Simulation summary

crystal & space group & system & functional & result & measured \\
\hline
Si16BC14N & Pmm2 & temperature: 300, grain: 20 & r²SCAN & maximum directional lattice thermal conductivity at room temperature from the Boltzmann transport equation with r2SCAN 272.09 W m⁻¹ K⁻¹; κL (avg., isotopically pure, 300 K, r2SCAN-BTE) 290.86 W m⁻¹ K⁻¹; Γ_4ph/Γ_total of heat-carrying phonons at room temperature (r2SCAN, BTE) 1.2 %; thermal-conductivity-weighted median phonon mean free path at room temperature from r2SCAN BTE calculations 464.8 nm; phononic thermal conductivity κph parallel to the crystallographic a axis at room temperature from the BTE at the r2SCAN level 272.09 W m⁻¹ K⁻¹; r2SCAN lattice thermal conductivity κL in the b direction at room temperature from the phonon Boltzmann equation 255.69 W m⁻¹ K⁻¹ & - \\
GePN3 & Cc & temperature: 300 & r²SCAN & maximum directional lattice thermal conductivity at room temperature from the Boltzmann transport equation with r2SCAN 57.80 W m⁻¹ K⁻¹; κL (avg., isotopically pure, 300 K, r2SCAN-BTE) 53.51 W m⁻¹ K⁻¹; Γ_4ph/Γ_total of heat-carrying phonons at room temperature (r2SCAN, BTE) 3.8 %; thermal-conductivity-weighted median phonon mean free path at room temperature from r2SCAN BTE calculations 341.2 nm; phononic thermal conductivity κph parallel to the crystallographic a axis at room temperature from the BTE at the r2SCAN level 44.16 W m⁻¹ K⁻¹; r2SCAN lattice thermal conductivity κL in the b direction at room temperature from the phonon Boltzmann equation 51.41 W m⁻¹ K⁻¹ & - \\
AlTaO4 & I41md & temperature: 300 & r²SCAN & maximum directional lattice thermal conductivity at room temperature from the Boltzmann transport equation with r2SCAN 10.96 W m⁻¹ K⁻¹; κL (avg., isotopically pure, 300 K, r2SCAN-BTE) 10.87 W m⁻¹ K⁻¹; Γ_4ph/Γ_total of heat-carrying phonons at room temperature (r2SCAN, BTE) 4.6 %; thermal-conductivity-weighted median phonon mean free path at room temperature from r2SCAN BTE calculations 39.7 nm; phononic thermal conductivity κph parallel to the crystallographic a axis at room temperature from the BTE at the r2SCAN level 10.96 W m⁻¹ K⁻¹; r2SCAN lattice thermal conductivity κL in the b direction at room temperature from the phonon Boltzmann equation 10.96 W m⁻¹ K⁻¹ & AlTaO4 (C2/m): thermal conductivity = 3.9 W/(m K) (polycrystal, 94.5% dense, 298 K, laser flash with DSC heat capacity) \\
Cd5Te4S & R3m & - & r²SCAN+rVV10 & maximum directional lattice thermal conductivity at room temperature from the Boltzmann transport equation with r2SCAN 3.23 W m⁻¹ K⁻¹ & - \\